ordered MoSe₁.₅S₀.₅ in P3m1 was studied in r2SCAN+rVV10, where its thermal expansion at 300 K (a) equals 6.8 ppm/K, its thermal expansion at 300 K (b) equals 6.8 ppm/K and its thermal expansion at 300 K (c) equals 10.0 ppm/K.

Within r²SCAN, CuAu-I-type MnPd is found to have a thermal expansion at 300 K (a) of 16.8 ppm/K, a thermal expansion at 300 K (b) of 16.8 ppm/K and a thermal expansion at 300 K (c) of 4.3 ppm/K.

P₂Te₂O₉ in Cc was studied in r²SCAN, where its thermal expansion at 300 K (a) equals 4.1 ppm/K, its thermal expansion at 300 K (b) equals 9.9 ppm/K and its thermal expansion at 300 K (c) equals 13.6 ppm/K.

SrV₄O₉ in P4/n was studied in r2SCAN+U, where its thermal expansion at 300 K (a) equals 2.3 ppm/K, its thermal expansion at 300 K (b) equals 2.3 ppm/K and its thermal expansion at 300 K (c) equals 34.0 ppm/K.

ordered WSe₀.₅S₁.₅ in P-6m2 was studied in r2SCAN+rVV10, where its thermal expansion at 300 K (a) equals 5.8 ppm/K, its thermal expansion at 300 K (b) equals 5.8 ppm/K and its thermal expansion at 300 K (c) equals 9.5 ppm/K.

β-copper(II) orthovanadate was studied in r²SCAN, where its thermal expansion at 300 K (a) equals 2.8 ppm/K, its thermal expansion at 300 K (b) equals 0.2 ppm/K and its thermal expansion at 300 K (c) equals 21.0 ppm/K.

β-molybdenum diboride in R-3m was studied in r²SCAN, where its thermal expansion at 300 K (a) equals 4.1 ppm/K, its thermal expansion at 300 K (b) equals 4.1 ppm/K and its thermal expansion at 300 K (c) equals 6.2 ppm/K. Measurements on it find a linear thermal expansion coefficient of 5.8 10⁻⁶/K (in the basal plane, 300 K, high-temperature X-ray powder diffraction) and a linear thermal expansion coefficient of 6.8 10⁻⁶/K (powder, along c, 300 K, high-temperature X-ray diffraction).

Within r²SCAN, PbTi₃O₇ in P2₁/m is found to have a thermal expansion at 300 K (a) of 6.7 ppm/K, a thermal expansion at 300 K (b) of 9.5 ppm/K and a thermal expansion at 300 K (c) of 11.9 ppm/K.

Within r²SCAN, Ag₂CuSbS₄ in I-42m is found to have a thermal expansion at 300 K (a) of 8.6 ppm/K, a thermal expansion at 300 K (b) of 8.6 ppm/K and a thermal expansion at 300 K (c) of 7.0 ppm/K.